DFT results

compound & space group & case & lab value & functional & remark & result \\
\hline
SbSeTe & #12 & holes & - & HSE06 + spin-orbit coupling & - & Seebeck coefficient at 900 K and a carrier concentration of 1e+18 cm⁻³ -42 uV/K; Seebeck coefficient at 900 K and a carrier concentration of 1e+19 cm⁻³ 23 uV/K; Seebeck coefficient at 900 K and a carrier concentration of 1e+20 cm⁻³ 259 uV/K; Seebeck coefficient at 900 K and a carrier concentration of 1e+21 cm⁻³ 140 uV/K \\
amorphous Si-Al-Ca-O (cation ratio Si:Al:Ca = 41:38:21) & - & - & - & r2SCAN+rVV10 & a learned potential made the glass; this method failed its lab check; its conductivities tend to be low & Allen-Feldman thermal conductivity at 600 K 1.16 W m-1 K-1 \\
HfRu$_{3}$Sc$_{2}$Si$_{3}$ & #38 & - & - & r²SCAN & - & d(log moment)/d(log volume) 4.81; bulk modulus of elasticity 179 GPa \\
(NH4)2V(NH3)Cl5 & Pnma & - & - & r2SCAN+U+rVV10 & - & mean Bader charge on vanadium atoms 1.80 e; mean Bader charge on nitrogen atoms -1.17 e; mean Bader charge on hydrogen atoms 0.47 e; mean Bader charge on chlorine atoms -0.70 e \\
Fe2Si & P-3m1 & +0.5% biaxial strain in the (0001) plane & - & DFT-LDA & - & calculated bandgap energy 0.00 eV \\
PdTeSe & Pmn21 & - & - & HSE & - & calculated band-gap energy (incl. SOC) 0.00 eV \\
(0001) BaPtSb surface & #187 & terminated by a half layer of Ba over PtSb & - & r2SCAN+rVV10 & - & surface energy γ 1.00 J/m2 \\
melilite-type Ge$_{2}$MnOS$_{6}$Sr$_{2}$ & - & - & band gap = 3.2 eV (powder, diffuse reflectance) & r²SCAN & - & calculated bandgap energy 2.41 eV \\
AgHfSc$_{2}$ & #123 & - & - & r²SCAN & - & ΔH$_{f}$ -0.10 eV atom⁻¹ \\
Ag$_{2}$Se$_{4}$SiZn & #82 & - & - & r²SCAN & - & bulk modulus 57 GPa \\
Au$_{2}$CsRbSSe & #6 & - & - & HSE & - & lattice constant a 5.811 Å; b 5.306 Å; unit-cell edge length c 15.07 Å; density 5.170 g/cm3; ⟨d$_{NN}$⟩ 2.727 Å; Au–neighbour distance averaged over the 4 closest atoms 2.646 Å \\
TaTiCo6 & P4/mmm & - & - & DFT-LDA & - & electronic DOS in a window of about ±0.2 eV centered on the Fermi energy 1.124 states/eV per atom \\
AlCuY$_{2}$ & #225 & - & - & r²SCAN & - & single-crystal elastic constant C11 104 GPa; single-crystal elastic constant C12 52.6 GPa; single-crystal elastic constant C44 44.3 GPa \\
YNi2SiP & I4mm & - & - & MACE-MPA-0 (machine-learned potential) & - & lowest ω$_{opt}$(Γ) (< 0 if imaginary) 126.5 1/cm \\
C$_{3}$NTa$_{4}$ & #221 & single silver impurity atom & - & r²SCAN & it replaces Ta; with a chemical potential of -1.38 eV for the replaced atom & heat of solution with respect to the pure elemental solute 2.94 eV \\
amorphous Sn-Al-Ga-O (cation ratio Sn:Al:Ga = 59:25:16) & - & - & - & r²SCAN & a learned potential made the glass & static k value 13.283 \\